Computed values

Formula, Symmetry, lab value, Functional, Remark, K/G, Longitudinal sound velocity vL [km s⁻¹], S-wave velocity VS [km s⁻¹], Debye velocity [km s⁻¹], Debye temperature (ΘD) [K], "κL,min [W/(m K)]"
RhCoZr2, P2_1/m, -, r²SCAN, "metallic, and in good metals electrons carry most of the heat", 2.97, 5.02, 2.42, 2.72, 314, 0.82
WNbO4, Cmmm, -, r²SCAN+U, -, 3.13, 6.46, 3.06, 3.44, 448, 1.3
Ni16Ti6Si7, Fm-3m, -, r²SCAN, "metallic, and in good metals electrons carry most of the heat", 1.86, 7.30, 4.09, 4.55, 596, 1.7
AuPtZr2, P2_1/m, -, r²SCAN, "metallic, and in good metals electrons carry most of the heat", 3.28, 4.32, 2.01, 2.27, 249, 0.63
Ni2Rh, Cmcm, -, r²SCAN, "metallic, and in good metals electrons carry most of the heat", 2.14, 6.00, 3.22, 3.59, 469, 1.3
Y4PS3, I4/mmm, -, r²SCAN, "metallic, and in good metals electrons carry most of the heat", 1.68, 6.10, 3.51, 3.90, 417, 0.94
alpha-GdB3O6, -, -, r²SCAN, -, 2.95, 6.31, 3.05, 3.43, 477, 1.5
RhFeSrO6, P312, -, r²SCAN+U, -, 2.35, 5.77, 3.01, 3.37, 425, 1.2
AlGa4Mg3, Pmma, -, r²SCAN, "metallic, and in good metals electrons carry most of the heat", 3.60, 4.22, 1.90, 2.14, 243, 0.65
Al4PtCa2Ge2, I4/mmm, -, r²SCAN, "metallic, and in good metals electrons carry most of the heat", 1.51, 5.42, 3.21, 3.56, 390, 0.90
Y3Si2, Immm, -, r²SCAN, "metallic, and in good metals electrons carry most of the heat", 1.56, 5.29, 3.11, 3.44, 355, 0.77
Ga2Ag3Mg3, P-62m, -, r²SCAN, "metallic, and in good metals electrons carry most of the heat", 2.07, 4.24, 2.30, 2.57, 290, 0.71
AuFeHf2, P4/mmm, -, r²SCAN, "metallic, and in good metals electrons carry most of the heat", 3.23, 3.83, 1.79, 2.02, 231, 0.61
InTe, P63/mmc, "InTe (I4/mcm): Debye temperature = 169 K (single crystal, calorimetric, T^3 term of the specific heat)", r²SCAN+rVV10, -, 1.73, 2.68, 1.53, 1.70, 154, 0.29
CdNi4Tm, F-43m, -, r²SCAN, "metallic, and in good metals electrons carry most of the heat", 2.14, 4.88, 2.62, 2.92, 363, 0.98
GaCoGe2, Cmcm, -, r²SCAN, "metallic, and in good metals electrons carry most of the heat", 2.11, 5.01, 2.70, 3.01, 365, 0.96